Simulation summary

UIrSn intermetallic (P-62m), (10-10) surface plane, 6.3 Å film / PBEsol / mean NN distance 2.733 angstrom / vertical distance between the film's topmost and bottommost nuclei 4.785 angstrom / shortest interatomic distance 2.673 angstrom
lanthanum gold oxide (LaAuO2) (R-3m) / LDA / V/N 18 Å³/atom
lithium cerium bismuth sulfide (Li3CeBi2S6) (C2/m) / r²SCAN / mean Bader charge on lithium atoms 0.91 e / mean Bader charge on cerium atoms 1.87 e / mean Bader charge on bismuth atoms 1.36 e / mean Bader charge on sulfur atoms -1.22 e
Ca2YNi6Zn9 intermetallic (P6/mmm) / r²SCAN / electric field gradient Vzz at Ca -1.51 ×10²¹ V/m² / (Vxx − Vyy)/Vzz at the Ca site 0.00 / unsigned quadrupole coupling constant (QCC) of Ca 1.49 MHz / Ca NQR frequency ν_NQR (highest line) 0.319 MHz / electric field gradient Vzz at Y 9.27 ×10²¹ V/m² / (Vxx − Vyy)/Vzz at the Y site 0.00
chalcopyrite Ga0.5Al0.5N / HSE06 / computed smallest direct band-gap energy Eg,dir 4.23 eV / computed fundamental gap including spin–orbit effects 4.23 eV
Te (P3121), at 2 GPa / PBEsol (remark: doubtful: two programs disagree under PBEsol) / linear thermal expansivity normal to the c-axis at 300 K 11.63 10⁻⁶/K / CTE ∥ c at 300 K 5.641 10⁻⁶/K; vs experimental value: Te (A8, P3121) at ambient pressure: linear thermal expansion coefficient = -1.6 10⁻⁶/K (along c); Te (P3121) at ambient pressure: linear thermal expansion coefficient = 27 10⁻⁶/K (in the basal plane, 293 to 333 K)
I-42d AgGaTe2(103) on P63/mmc MoS2(0001) / r²SCAN+rVV10 / separation work 0.246 J/m2 / shortest interatomic distance across the interface 2.65 angstrom / interface dipole 0.162 eV
strontium nickel copper antimonide (Sr3Ni2Cu2Sb4) (P-3m1) / r²SCAN+rVV10 / reflectance at 450 nm 41 % / reflectance at 550 nm 38 % / reflectance at 633 nm 31 % / reflectance at 650 nm 30 %
ZrAg2 intermetallic (I4/mmm), (101) surface plane, terminated by half a plane of Zr, with Ag beneath / r²SCAN / surface relaxation Δz of the outer Zr atoms (relative to the slab center, outward positive) -0.29 angstrom
Sc5Co4Ni intermetallic (P4/mmm) / r²SCAN with spin–orbit coupling / mL(Ni) with spins along the c direction 0.008 μ_B / mL(Ni) with spins along the a direction 0.015 μ_B
WO(PO4) (P212121) / r²SCAN+U / energy above the ground-state hull 0.0 meV atom⁻¹ / density 5.05 g/cc
VTi2Si2C5 (P3m1), +3% biaxial strain in the (11-20) plane, other dimensions held / HSE06 (remark: doubtful: the cells may be in different spin or electronic states, so their differences needn't come from the stated change) / magnetization M 0.1 μB per atom
Rb2HfI2Cl4 (I4/mmm) / r²SCAN+rVV10 / mean Bader charge on rubidium atoms 0.87 e / mean Bader charge on hafnium atoms 2.37 e / mean Bader charge on iodine atoms -0.62 e / mean Bader charge on chlorine atoms -0.72 e
ruthenium zinc silicide (Ru2ZnSi) (Cmcm) / r²SCAN / Drude plasma frequency 4.59 eV / Fermi velocity vF (rms) 5.03 ×10⁵ m/s / product of electrical resistivity ρ and carrier mean free path λ 13.3 ×10⁻¹⁶ Ω m² / smallest principal plasma frequency 2.62 eV / largest principal value of ωp 5.75 eV / electrical resistivity times electron mean free path (ρ·λ) for transport along the best axis 8.53 ×10⁻¹⁶ Ω m²
silver manganese oxide (AgMnO3) (P-1) / r²SCAN+U / electron occupation of the 4d subshell per silver atom 9.4 / barycentre of the filled part of the Ag 4d band referenced to the Fermi energy -3.20 eV / electron occupation of the 3d subshell per manganese atom 4.8 / barycentre of the filled part of the Mn 3d band referenced to the Fermi energy -4.25 eV / electron occupation of the 2p subshell per oxygen atom 4.9 / barycentre of the filled part of the O 2p band referenced to the Fermi energy -3.44 eV
calcium zinc phosphide (CaZn2P2) (P-3m1), (10-11) surface plane, Zn-terminated, with P beneath, from the bulk band edges / r²SCAN / surface IP 3.9 eV; vs experimental value: CaZn2P2 (P-3m1): surface ionisation energy = 5 eV (powder, photoelectron yield spectroscopy)
Sc8As3PSe3 (R-3m) / r²SCAN / average Bader volume per Sc atom 13.4 Å^3 / average Bader volume per As atom 31.1 Å^3 / average Bader volume per P atom 27.4 Å^3 / average Bader volume per Se atom 30.4 Å^3
silver copper tin fluoride (AgCu2SnF8) (C2/m) / HSE06 / computed smallest direct band-gap energy Eg,dir 0.24 eV
Cu3Ag2Au3 intermetallic (Immm) / r²SCAN / second-order elastic constant C11 144 GPa / second-order elastic constant C12 135 GPa / second-order elastic constant C13 131 GPa / second-order elastic constant C22 188 GPa / second-order elastic constant C23 105 GPa / second-order elastic constant C33 181 GPa
yttrium scandium oxide (YScO3) (P63/mmc), free carriers (electrons) / r²SCAN with spin–orbit coupling / Seebeck coefficient S at T = 300 K and doping concentration 1e+18 cm⁻³ -632 uV/K / Seebeck coefficient S at T = 300 K and doping concentration 1e+19 cm⁻³ -434 uV/K / Seebeck coefficient S at T = 300 K and doping concentration 1e+20 cm⁻³ -237 uV/K / Seebeck coefficient S at T = 300 K and doping concentration 1e+21 cm⁻³ -60 uV/K
Y3Mg2Au3Zn intermetallic (Amm2) / r²SCAN / shear modulus 26.5 GPa / Young's modulus (Y) 71.8 GPa / Poisson coefficient 0.35 / density 8.19 g/cc / hydrostatic bulk modulus 81.8 GPa / universal elastic anisotropy index 1.4
ordered AgAlSe1.5Te0.5 (C2) / DD-r²SCANH / computed maximum bandgap in the neighbourhood of the Fermi energy 2.419 eV / computed energy gap between occupied and unoccupied states 2.419 eV
TaW3 (Fm-3m) / r²SCAN+DMFT at 600 K with a fixed double counting, paramagnetic / energy gap from paramagnetic DMFT 0.0 eV / mass renormalisation factor within DMFT 1.05 / instantaneous on-site magnetic moment m_inst (DMFT) 1.696 μ_B / long-time local moment from DMFT 0.04 μ_B
NaSb (P21/c), electrons / HSE06 with spin–orbit coupling / Seebeck coefficient S at T = 600 K and doping concentration 1e+18 cm⁻³ -532 uV/K / Seebeck coefficient S at T = 600 K and doping concentration 1e+19 cm⁻³ -337 uV/K / Seebeck coefficient S at T = 600 K and doping concentration 1e+20 cm⁻³ -169 uV/K / Seebeck coefficient S at T = 600 K and doping concentration 1e+21 cm⁻³ -71 uV/K